Computed values

BaMg3GeN4 [Cm] was studied in DFT-r2SCAN, where its shear modulus equals 74.7 GPa, its Young's modulus equals 184 GPa, its Poisson ratio equals 0.23, its density equals 4.58 g/cm³, its hydrostatic bulk modulus equals 113 GPa and its universal anisotropy index equals 0.11. Within DFT-r2SCAN, Gd2Cr2C3 [C2/m] is found to have a shear modulus of 67.6 GPa, a Young's modulus of 176 GPa, a Poisson ratio of 0.30, a density of 7.82 g/cm³, a hydrostatic bulk modulus of 146 GPa and a universal anisotropy index of 0.72. trigonal Zn2InAs2 (zinc indium arsenide) [P-3m1] was studied in DFT-r2SCAN, where its shear modulus equals 23.5 GPa, its Young's modulus equals 62.3 GPa, its Poisson ratio equals 0.33, its density equals 6.33 g/cm³, its hydrostatic bulk modulus equals 59.8 GPa and its universal anisotropy index equals 0.78. rhombohedral Li4Sn3O8 (lithium tin oxide) [R-3m] was studied in DFT-r2SCAN, where its shear modulus equals 46 GPa and its Young's modulus equals 119 GPa. Within DFT-r2SCAN, Sr8Ru3N8 [C2/m] is found to have a shear modulus of 34.9 GPa, a Young's modulus of 89.5 GPa, a Poisson ratio of 0.28, a density of 5.04 g/cm³, a hydrostatic bulk modulus of 66.9 GPa and a universal anisotropy index of 0.40. Within r2SCAN+U, monoclinic potassium tetrafluoromanganate(III) [P21/c] is found to have a shear modulus of 16.8 GPa, a Young's modulus of 44.6 GPa, a Poisson ratio of 0.33, a density of 3.31 g/cm³, a hydrostatic bulk modulus of 41.3 GPa and a universal anisotropy index of 6.5. Within r2SCAN+U, CaTi3O7 [Pnma] is found to have a shear modulus of 41 GPa and a Young's modulus of 94 GPa. Experimentally, In2Se3 (C2/m) has a bulk modulus of 41.7 GPa (beta' (monoclinic, layered), powder, synchrotron XRD in diamond anvil cell). Experimentally, In2Se3 (hexagonal) has a density of 5.8 g/cm³ (298 K). Within r2SCAN+rVV10, In2Se3 [C2/m] is found to have a shear modulus of 26.4 GPa, a Young's modulus of 65.7 GPa, a Poisson ratio of 0.24, a density of 5.95 g/cm³, a hydrostatic bulk modulus of 42.8 GPa and a universal anisotropy index of 0.21.